First-principles data

With GGA-PBEsol, we obtain for NaSbSr [P-62m] a lowest optical phonon at the zone centre (negative if imaginary) of 77.28 cm⁻¹.

With r²SCAN, we obtain for tin niobate (SnNb2O6) [C2/c] a formation energy of -2.59 eV per atom.

With MACE-MPA-0 (machine-learned potential), we obtain for B2GaN2P [P3m1] a formation energy of -0.35 eV per atom.

Calculations on epsilon-zirconium dihydride [I4/mmm] with r²SCAN yield a volume of 9.2 Å³ per atom. When it is measured, the volume is 9.13 Å³/atom (diffraction).

Calculations on NaZn3ScO5 [P3m1] with a calculation of effective masses (r2SCAN on HSE06's structure, without spin-orbit coupling) yield a mean hole mass of 2.08 mₑ, a density-of-states mass of the electrons of 0.34 mₑ, an electron mass in the lightest direction of 0.31 mₑ, an electron mass in the heaviest direction of 0.49 mₑ, an electrons' distance to the next band at their edge of 1.34 eV and a density-of-states mass of the holes of 3.88 mₑ.

Calculations on CaMnO6Te [P312] with r2SCAN+U yield a formation energy of -2.05 eV per atom.

With GGA-PBE, we obtain for zinc-blende boron phosphide a volume of 11.8 Å³ per atom. When it is measured, the volume is 11.77 Å³/atom (diffraction).

With GGA-PBE, we obtain for CsI [R-3] a volume of 120.4 Å³ per atom. In the lab, CsI (Pm-3m) shows a volume of 47.62 Å³/atom (diffraction).

Calculations on InPS4 [Cmcm] with optB86b-vdW yield a volume of 23.6 Å³ per atom. When InPS4 (I-4) is measured, the volume is 23.87 Å³/atom (diffraction).

With r²SCAN, we obtain for Cl2CsLi [P4/nmm] a net magnetic moment of 0.00 μB per atom.

With r²SCAN, we obtain for hafnium diphosphide (HfP2) [P6/mmm] a formation energy of -0.17 eV per atom.

With r²SCAN, we obtain for I5NSr4 [C2/m] a density of 4.43 g/cm³, an energy above competing phases of 65 meV/atom and a cohesive energy of 3.45 eV/atom.